DFT results

We ran GGA-PBEsol on AlInS₃ [R3c, #161] (-1.5% [0001] uniaxial strain) and found that its volume is 19.1 Å^3/atom.
Experiment gives Cs4MnAs2S8 (P-1) a volume of 32.19 Å³/atom (293 K, diffraction). We ran r²SCAN+rVV10 on Cs4MnAs2S8 [P-1] and found that its volume is 30.8 Å^3/atom.
When LiBSe₂ [I4̄2d, #122] (-1.5% [001] uniaxial strain) is calculated with LDA, the volume is 16.9 Å^3/atom.
We ran GGA-PBEsol on Al₆Rh₃WNb₂ [Cmmm, #65] and found that its volume is 14.5 Å^3/atom.
When In₈IrYb₂ [P4/mmm, #123] is calculated with r²SCAN, the volume is 23.4 Å^3/atom.
When TiPt₂CuO₇ [P1̄, #2] is calculated with r²SCAN+U, the volume is 10.7 Å^3/atom.
We ran optB88-vdW on Sn₄Au₂Pd [R3̄m, #166] (+2% [0001] uniaxial strain) and found that its volume is 24.9 Å^3/atom.
We ran HSE on SnCdCu₂STe₃ [Cm, #8] (pressure: 0.5 GPa) and found that its volume is 27.7 Å^3/atom.